Computed values

NiB (Pnma) was studied in PET-OMAD-S (machine-learned potential), where its bulk modulus equals 271 GPa. Within G₀W₀@r2SCAN, alpha-Y2TiO5 (start: r²SCAN) is found to have a least direct gap by G0W0 from r2SCAN of 5.97 eV and an excess of the least direct gap over the band gap by G0W0 from r2SCAN of 0.18 eV. NdNiRuP2 (P4/nmm) was studied in r2SCAN, where its volume equals 15.6 Å³/atom. Within PBEsol, Al2AsP (P-4m2) is found to have a mean electron mass of 0.29 m_e. HfSiO4 (C2) was studied in PBEsol, where its theoretical smallest direct gap equals 4.864 eV. Rb2MnF5 (P4/mmm) was studied in r2SCAN+U, where its energy of formation equals -3.00 eV/atom. Within r2SCAN with independent particles and HSE06's gap, at long wavelengths, CdSnSeBr2 (Cmcm) (gap: HSE06, wavelength: 589, thickness: 500) is found to have a long-wave refractive index by independent particles of 2.39 and a long-wave birefringence by independent particles of 0.082. Within HSE06, Cs2SiF6 (Fm-3m) is found to have a theoretical band gap of 9.33 eV. Ti substituting for Bi (site 1 of 2) in Bi2GaAlO6 (R3) (1 in 8) was studied in optB88-vdW, where its net spin moment of the cell equals 1 μB and its largest spin moment on one atom equals 0.864 μB. Within r2SCAN+U, Mg4FeO5 (P-1) is found to have an energy of formation of -2.72 eV/atom. Within r2SCAN+rVV10, BaRuP (P4/nmm) is found to have a largest atomic moment of 0.02 μB, a magnetisation of 0.02 T and a size of the spin polarisation at Fermi level of 23 %. In experiments on KPt2S3 (R-3m), the volume is 22.63 Å³/atom (diffraction). Within HSE06, KPt2S3 (R-3m) is found to have a volume of 23.5 Å³/atom. Within r2SCAN+D4, LiCd2BrCl4 (R3m) is found to have a net moment of 0.00 μB/atom. Within HSE06, PbTiF6 (R-3) is found to have a theoretical least direct gap of 6.08 eV. In experiments on Rh (Fm-3m), the Poisson's ratio is 0.26 (fcc, 298 K, annealed), the longitudinal speed of sound is 6190 m/s (fcc, 293 K), the transverse speed of sound is 3470 m/s and the Debye temperature is 480 K (0 K). Rh (Fm-3m) was studied in PET-OMAD-S (machine-learned potential), where its Poisson's ratio (Hill average) equals 0.234, its longitudinal speed of sound in a polycrystal equals 6.355 km/s, its transverse speed of sound in a polycrystal equals 3.745 km/s and its elastic Debye temperature equals 519.2 K. Within HSE06, Cs2NiSb2 (Cmcm) is found to have a theoretical least direct gap of 1.52 eV. Within r2SCAN, Ti4B4H (Pmm2) is found to have a net moment of 0.00 μB/atom. MnAu3 (P63/mmc) was studied in r2SCAN, where its energy of formation equals -0.21 eV/atom. Within WC, ordered K0.5Li0.5 (Pm-3m) (remark: doubtful: it includes the strain energy of another functional's geometry) is found to have an energy of mixing from K and Li in the Im-3m structure of 162.9 meV/atom. Within r2SCAN, BaVIr5P2 (P4/mmm) is found to have a volume of 17.0 Å³/atom. Within r2SCAN with spin-orbit coupling, Bi2Po2Te (P-3m1) is found to have an inversion energy by r2SCAN (negative if inverted) of -1.00 eV. Within LDA, a (0 0 1)-oriented rock salt AgCl surface (13.6 Å film) (remark: doubtful: it includes the strain energy of another functional's geometry) is found to have a surface energy of 0.34 J/m2. HgMnCl4 (R-3m) was studied in r2SCAN+rVV10, where its volume equals 24.0 Å³/atom. LaTi2O5F (Pnma) was studied in HSE06, where its theoretical band gap equals 4.46 eV.